Crystal  Symmetry  Case  Method  Remark  Result  measured
calcium magnesium manganese selenide Ca2MgMnSe4  P2/m  temperature: 600 K  DFT-r2SCAN  -  phononic part of the thermal conductivity 1.7 W/m-K; κL (isotopically pure) 1.7 W/m-K; lattice thermal conductivity at a grain size of 100 nm 1.4 W/m-K; thermal diffusivity due to phonons 0.95 mm²/s; volumetric heat capacity at constant volume 1.77 MJ/(m³ K); anharmonic linewidth/frequency (heat-capacity-weighted, %) 6.3  -
B1 Ga1 H3 Na1 O10 P2  C2/c  conduction-band electrons  HSE06+SOC  -  (S²σ/τ)_max at T = 300 K 3.0 ×10¹⁰ W/(m K² s); (S²σ/τ)_max at T = 600 K 8.4 ×10¹⁰ W/(m K² s); (S²σ/τ)_max at T = 900 K 16 ×10¹⁰ W/(m K² s)  -
Ta3S2  I4/mmm  -  vdW-DF2  -  volume per atom 19.7 Å3/atom  Ta3S2 (Aem2): volume = 18.05 Å³/atom (diffraction)
intermetallic Nb4FeBi2  I4/mcm  -  DFT-r2SCAN  -  bulk resistivity times mean free path along the axis where the product is largest 62.5 ×10⁻¹⁶ Ω m²  -
BaLa2MnS5  I4/mcm  -  DFT-r2SCAN  -  max. atomic-sphere spin moment ms 3.99 μ_B  ordered moment = 4.21 μB (for Mn, at 7 K, by neutron diffraction, on a powder)
H as an interstitial at the interface of C54-TiSi2(010) on Si(001)  -  1.35×10¹⁴ per cm²  DFT-r2SCAN  an idealized interface; this method failed its lab check  Schottky barrier height for electrons 0.23 eV; Schottky barrier height for holes 0.55 eV  -
tantalum germanide Ta8Ge  I4/mmm  at the lattice parameters of Ta8In  DFT-r2SCAN  -  ⟨dNN⟩ 2.865 Å; ⟨dNN⟩ (Ge site, 14-fold coordination) 3.055 Å  -
intermetallic Ag5Zn2Sn  Immm  -  DFT-r2SCAN  -  plasma energy 7.27 eV; Fermi velocity vF (rms) 11.3 ×10⁵ m/s; interconnect figure of merit ρλ 11.0 ×10⁻¹⁶ Ω m²; lowest plasma frequency ωp 6.74 eV; max. plasma freq. 7.78 eV; product of resistivity and electron mean free path along the most favourable axis 9.60 ×10⁻¹⁶ Ω m²  -
calcium yttrium uranium arsenide Ca3Y2UAs6  C2/m  -  r2SCAN+rVV10  -  Vzz(Y) 1.06 ×10²¹ V/m²; asymmetry parameter of the electric field gradient at Y 0.01  -
YCuF6  R-3  -  DFT-r2SCAN  -  magnetic moment 0.00 Bohr magnetons per atom  -
K3SbS3 (potassium trithioantimonate(III))  P213  (100) face  r2SCAN+rVV10  -  surface ionization potential (IP) 4.22 eV  -
intermetallic Pd3Pt7Cu2  P2/m  -  DFT-r2SCAN  -  first-neighbor distance r(Pt–Pt) 2.49 Å; Pt–Cu nearest-neighbor distance 2.54 Å; first-neighbor distance r(Pd–Pd) 2.71 Å  -